Computed values

Calculations on rhombohedral La₂Rh₃Au [R3̄m, no. 166] with r2SCAN yield a volume of 19 Å³ per atom.
Calculations on orthorhombic MgHg₂S₃ [Imm2, no. 44] with HSE06 yield a volume of 25 Å³ per atom.
With r2SCAN+U, we obtain for rhombohedral RbZn₂NpCl₈ [R3̄, no. 148] a volume of 28 Å³ per atom.
Calculations on orthorhombic CoNi₃Al₄ [Pmmm, no. 47] (biaxial ε_∥ = +1%, (100) plane) with MEAM (force field) yield a volume of 12 Å³ per atom.
Calculations on rhombohedral CdTiN₂ [R3̄m, no. 166] with MACE-MPA-0 (machine-learned potential) yield a volume of 12 Å³ per atom.
Calculations on trigonal Ba₂IrZn₆ [P3̄m1, no. 164] with r2SCAN+SOC yield a volume of 23 Å³ per atom.
Calculations on rhombohedral YAlCO [R3̄m, no. 166] (uniaxial [112̄0] strain of -2.4%) with r2SCAN yield a volume of 13 Å³ per atom.
With revTPSS, we obtain for tetragonal YAg₂Al₂ [I4/mmm, no. 139] a volume of 20 Å³ per atom.
With HSE06+D3, we obtain for 1T-SnSe2 [P-3m1] a volume of 27 Å³ per atom. Measurements on it find a volume of 25.73 Å³/atom (diffraction).
Calculations on tetragonal Ba₅AuZn₄ [P4/mmm, no. 123] with PET-MAD-S 1.6 (machine-learned potential) yield a volume of 33 Å³ per atom.
Calculations on tetragonal SrCuB₃As [I4/mmm, no. 139] with r2SCAN yield a volume of 14 Å³ per atom.
With r2SCAN+rVV10, we obtain for C14H10O2N2Cl2 [P-1] a volume of 10 Å³ per atom. Measurements on it find a volume of 11.45 Å³/atom (293 K, diffraction).
Calculations on orthorhombic C₂Cl₄N₃P [Cmcm, no. 63] with HSE06+D3 yield a volume of 21 Å³ per atom.
Calculations on tetragonal Mn₂B [I4/mcm, no. 140] with PBEsol yield a volume of 9 Å³ per atom. As measured, it has a volume of 9.29 Å³/atom (diffraction).
Calculations on cubic V₄SiS₈ [F4̄3m, no. 216] with PET-OMat-S (machine-learned potential) yield a volume of 17 Å³ per atom.
Calculations on tetragonal WRu₃CoSi₅ [P4mm, no. 99] (biaxial ε_∥ = -1.2%, (001) plane) with r2SCAN+rVV10 yield a volume of 12 Å³ per atom.
Calculations on Ti [P6/mmm] (-1.5% uniaxial strain along [0001]) with SCAN yield a volume of 17 Å³ per atom. Measurements on unstrained Ti (P63/mmc) find a volume of 17.66 Å³/atom (diffraction).
With r2SCAN+D4+SOC, we obtain for tetragonal ordered In₀.₇₅Al₀.₂₅Bi [P4̄m2, no. 115] a volume of 37 Å³ per atom.
Calculations on La2GaGe2 [C2/m] with r2SCAN+rVV10 yield a volume of 25 Å³ per atom.
With r2SCAN+U, we obtain for rhombohedral CaSeO₃ [R3c, no. 161] a volume of 15 Å³ per atom.
Calculations on hexagonal Mg₃Rh₂PtIn₃ [P6̄2m, no. 189] with r2SCAN yield a volume of 18 Å³ per atom.
Calculations on tetragonal ScHfPd₄Pt₂ [P4̄m2, no. 115] with MACE-MPA-0 (machine-learned potential) yield a volume of 16 Å³ per atom.
With r2SCAN, we obtain for orthorhombic MnAlGe [Imm2, no. 44] a volume of 14 Å³ per atom. In experiments on MnAlGe (P4/nmm), the volume is 15.15 Å³/atom (diffraction).
Calculations on orthorhombic ordered Rb₀.₅K₀.₅PbF₃ [Amm2, no. 38] with r2SCAN yield a volume of 21 Å³ per atom.